First-principles data

When rhombohedral ScPdCu3Ni (R3m, #160) is calculated with PBEsol+DMFT, the Sommerfeld parameter γ is 5.604 mJ/(mol K²).

When rhombohedral ScCu4Si2 (R-3m, #166) is calculated with r²SCAN, the distance to the convex hull is 65 meV per atom, the atomization energy per atom is 4.45 eV atom⁻¹, the D(E_F) is 0.38 per eV per atom, the Sommerfeld constant without mass enhancement is 6.30 mJ/(mol K²) and the ρ is 6.08 g cm⁻³.

We ran PBEsol on tetragonal BaTiN2 (P4/nmm, #129) and found that its lowest ω_opt(Γ) (< 0 if imaginary) is 80.30 cm^-1, its average linear CTE at room temperature is 8.166 10⁻⁶/K, its heat-capacity-weighted average of the mode Grüneisen parameters at room temperature is 1.260, its isobaric heat capacity at room temperature is 79.80 J/(mol K) and its S(298.15 K) is 90.48 J/(mol K).

We ran r²SCAN on rhombohedral YMg2Pd4Sn (R-3m, #166) and found that its distance to the convex hull is 88 meV per atom, its atomization energy per atom is 4.13 eV atom⁻¹, its D(E_F) is 0.27 per eV per atom, its Sommerfeld constant without mass enhancement is 5.12 mJ/(mol K²), its ρ is 7.97 g cm⁻³ and its formation energy with SOC is -0.722 eV atom⁻¹.

When Y2NS (R-3m) is calculated with r2SCAN, harmonic, at constant volume, the harmonic heat capacity C_V at 298 K (r2SCAN) is 88.0 J/(mol K).

When the (110) surface of ZrTiPd (I4mm) (11.2 Å film) is calculated with PBEsol+DMFT, the Sommerfeld parameter γ is 7.455 mJ/(mol K²).

We ran PET-OMAD, anharmonic (SCPH), at 300 K, on a structure that the potential relaxed and DFT didn't on cubic MgS (F-43m, #216) (temperature: 300) and found that its SCPH atomic volume at room temperature using a machine learning interatomic potential is 22.72 A^3/atom and its lattice vibrational entropy at room temperature (SCPH, ML force field) is 52.2 J/(mol K). Measurements on MgS (Fm-3m) find a volume of 17.61 Å³/atom (diffraction) and a standard entropy of 50.33 J/(mol K) (298.15 K).

When delafossite CuGaO2 is calculated with r2SCAN, quasi-harmonic to first order, at constant pressure, with the electrons' part, if any, the heat capacity at constant pressure at room temperature (r2SCAN) is 77.6 J/(mol K).